Formula	Space group	System	Method	Result	measured
Sc3AlN4	Pmmn	-	HSE06 hybrid DFT	unit cell dimension a 3.095 Å; b lattice parameter 4.449 Å; c-axis lattice parameter 12.37 Å; ρ 4.247 g/cm³; average nearest-neighbour interatomic distance 2.157 Å; min. internuclear distance 2.102 Å	-
RbClO3	R3m	-	DFT (PBE)	unit cell dimension a 6.046 Å; c-axis lattice parameter 9.524 Å	a = 6.089, c = 8.174 Å (298 K, X-ray powder diffraction)
La2Sc	R32	Sr substituting for La (next to 6 La and 6 Sc), 1 in 16	r2SCAN meta-GGA	unit cell dimension a 6.361 Å; c-axis lattice parameter 17.09 Å; average bond length at the dopant site (12 nearest neighbors) 3.725 Å; volumetric strain based on volume per atom 1.394 %	-
ferroelectric lithium metaniobate	R3c	-	r2SCAN meta-GGA	unit cell dimension a 5.131 Å; c-axis lattice parameter 13.88 Å	a = 5.148, c = 13.867 Å (stoichiometric composition)
orthorhombic InNbO4 (indium orthoniobate)	Pnc2	-	r2SCAN meta-GGA	unit cell dimension a 5.200 Å; b lattice parameter 4.831 Å; c-axis lattice parameter 5.807 Å; ρ 6.186 g/cm³; average nearest-neighbour interatomic distance 1.941 Å	-
SnPtS3Te	P3m1	+0.8% uniaxial strain along [11-20]	r²SCAN+rVV10	unit cell dimension a 3.688 Å; c-axis lattice parameter 11.66 Å; ρ 6.463 g/cm³; average nearest-neighbour interatomic distance 2.551 Å; min. Pt–1NN distance 2.420 Å; maximum distance from Pt to its first-shell neighbors 2.432 Å	-
monoclinic S8Sn3Ti	C2/m	-	r²SCAN+rVV10	unit cell dimension a 24.37 Å; b lattice parameter 3.599 Å; c-axis lattice parameter 6.296 Å	-
tetragonal FeNiPt2	P4/mmm	+1.5% biaxial strain in the (001) plane	r2SCAN meta-GGA	unit cell dimension a 3.912 Å; c-axis lattice parameter 3.577 Å; ρ 15.31 g/cm³; average nearest-neighbour interatomic distance 2.651 Å; min. Ni–1NN distance 2.651 Å; maximum distance from Ni to its first-shell neighbors 2.766 Å	unstrained FeNiPt2 (ferronickelplatinum, P4/mmm): a = 3.871, c = 3.635 Å, density = 15.39 g/cm³
cubic niobium-three-tin	-	-	DFT (PBE)	unit cell dimension a 5.319 Å	a = 5.29 Å (X-ray diffraction)
tetragonal In2PdSn4Sr2	I4/mmm	La substituting for Sr, 1 in 8	r2SCAN meta-GGA	unit cell dimension a 7.077 Å; c-axis lattice parameter 9.758 Å; average bond length at the dopant site (12 nearest neighbors) 3.471 Å; volumetric strain based on volume per atom -0.586 %	-
hexagonal zinc thioindate	P-3m1	Cl substituting for S (site 1 of 4), 1 in 24	r²SCAN+D3(BJ)	unit cell dimension a 3.901 Å; c-axis lattice parameter 24.70 Å; average bond length at the dopant site (3 nearest neighbors) 2.731 Å; volumetric strain based on volume per atom 0.694 %	-
AlCNb2 MAX phase	-	+2.4% uniaxial strain along [11-20]	r2SCAN meta-GGA	unit cell dimension a 3.110 Å; c-axis lattice parameter 13.83 Å; ρ 6.356 g/cm³; average nearest-neighbour interatomic distance 2.347 Å; min. C–1NN distance 2.175 Å; maximum distance from C to its first-shell neighbors 2.199 Å	unstrained AlCNb2 (MAX phase, P63/mmc): a = 3.1, c = 13.8 Å; unstrained AlCNb2 (P63/mmc): density = 6.44 g/cm³ (ceramic)
orthorhombic Ag3PS4 (silver orthothiophosphate)	Pmn2_1	-1% biaxial strain in the (100) plane	r2SCAN meta-GGA	unit cell dimension a 7.718 Å; b lattice parameter 6.840 Å; c-axis lattice parameter 6.445 Å; ρ 4.713 g/cm³; average nearest-neighbour interatomic distance 2.229 Å; min. S–1NN distance 2.046 Å	Ag3PS4 (Pmn21): a = 7.647, b = 6.858, c = 6.506 Å (diffraction, on the paper's own axes)
tetragonal CHN	I4mm	at 2 GPa	HSE06+D3	unit cell dimension a 4.043 Å; c-axis lattice parameter 4.190 Å; ρ 1.310 g/cm³; average nearest-neighbour interatomic distance 1.105 Å	-
paraelectric antimony sulphoiodide	-	-	vdW-DF2	unit cell dimension a 9.111 Å; b lattice parameter 4.275 Å; c-axis lattice parameter 10.815 Å	a = 8.533, b = 4.104, c = 10.142 Å (powder, 300 K, synchrotron XRD, on the paper's own axes)
tetragonal Hf2Pt9Sc	P4/mmm	-	r2SCAN meta-GGA	unit cell dimension a 3.998 Å; c-axis lattice parameter 11.99 Å	-